Simulation summary

ZnTe (F-43m), +2% uniaxial strain along [111] by vdW-DF-C09 => atomic volume 29.3 Å3/atom [measured: unstrained ZnTe (F-43m): volume 28.22 Å³/atom (diffraction)]
BrF2Rb (C2/m, monoclinic) by r2SCAN+rVV10 => atomic volume 21.4 Å3/atom
BRh (Fm-3m, cubic) by r2SCAN => atomic volume 10.4 Å3/atom
AlB2-type ScB2 (P6/mmm) by PBEsol => atomic volume 9.9 Å3/atom [measured: volume 10.08 Å³/atom (diffraction)]